Calculated properties

Q: What does revTPSS give for CsScTe2 (space group R3m)?
A: The calculated energy gap is 1.0 eV.

Task: estimate the r²SCAN result for Na2In3Ge (space group Cm).
Answer: calculated energy gap 0.0 eV

Q: What does r²SCAN give for Na2Ba (space group P63/mmc)?
A: The calculated energy gap is 0.0 eV.

Q: What does HSE give for NiNb2O6 (space group P42/mnm)?
A: The calculated energy gap is 3.6 eV.
Experimentally, NiNb2O6 (columbite-type orthorhombic, Pbcn) has a band gap of 2.2 eV.

Q: What does HSE give for Pb8Zr5Ti3O24 (space group Pm)?
A: The calculated energy gap is 3.6 eV.

Q: What does r²SCAN give for Li3ZrV2Se6 (space group C2/m, no. 12)?
A: The calculated energy gap is 0.4 eV.

Q: What does HSE give for post-perovskite magnesium metagermanate (uniaxial strain ∥ [010]: +2.25%, transverse dimensions constant)?
A: The calculated energy gap is 4.5 eV.
Measurements on unstrained MgGeO3 (Pbca) find an optical gap of 5.68 eV (polycrystal, 295 K, diffuse reflectance).

Task: estimate the HSE result for La4PtPd3 (space group Pmm2, no. 25).
Answer: calculated energy gap 0.0 eV

Task: estimate the HSE result for KScSe2 (space group C2/c, no. 15).
Answer: calculated energy gap 3.1 eV

Task: estimate the HSE result for Cs2HgPdF6 (space group I4/mmm).
Answer: calculated energy gap 2.9 eV

Q: What does HSE give for Er3Ga5O12 (space group Ia-3d, no. 230) (remark: 4f levels left out)?
A: The calculated energy gap is 5.3 eV.

Task: estimate the HSE result for CuGeAsSe (space group Pmn21, no. 31).
Answer: calculated energy gap 0.3 eV

Q: What does GGA-PBEsol give for La2Sb(101) surface (space group P4/nmm, no. 129) (film thickness 12.3 Å)?
A: The calculated energy gap is 0.0 eV.
In the lab, bulk La2Sb (I4/mmm) shows a band gap of 0 eV (a metal, no gap).

Task: estimate the HSE result for SiGeS4 (space group I-4, no. 82) ((100) in-plane biaxial strain of -2%).
Answer: calculated energy gap 3.7 eV

Q: What does r²SCAN give for Ag7ScF12 (space group R-3)?
A: The calculated energy gap is 0.0 eV.

Task: estimate the RS-DDH result for LaYO3 (lanthanum yttrium oxide) (space group P-6m2, no. 187).
Answer: calculated energy gap 4.1 eV

Q: What does LDA give for In2SSe2 (space group Cm, no. 8)?
A: The calculated energy gap is 0.0 eV.

Task: estimate the HSE result for SrLa2H8 (space group Immm, no. 71).
Answer: calculated energy gap 2.1 eV

Q: What does r²SCAN give for Fe5Pb (space group P4/mmm, no. 123) (spin-paired calculation)?
A: The calculated energy gap is 0.0 eV.

Q: What does HSE give for Zn2BeO3 (space group Imm2)?
A: The calculated energy gap is 3.6 eV.

Q: What does GW (G0W0 from r²SCAN) give for Cr2O3 (chromic oxide) (space group R-3c, no. 167)?
A: The calculated energy gap is 3.5 eV.
In the lab, it shows a band gap of 3.3 eV (mostly optical).

Task: estimate the QSGW result for rock-salt yttrium mononitride (-1.5% axial strain in the [001] direction).
Answer: calculated energy gap 1.3 eV
Experiment gives unstrained YN (Fm-3m) a band gap of 1.5 eV.

Q: What does HSE give for ZnMo6Te6 (space group C2)?
A: The calculated energy gap is 0.0 eV.

Q: What does HSE give for Ag2InBS4 (space group I-4, no. 82)?
A: The calculated energy gap is 2.2 eV.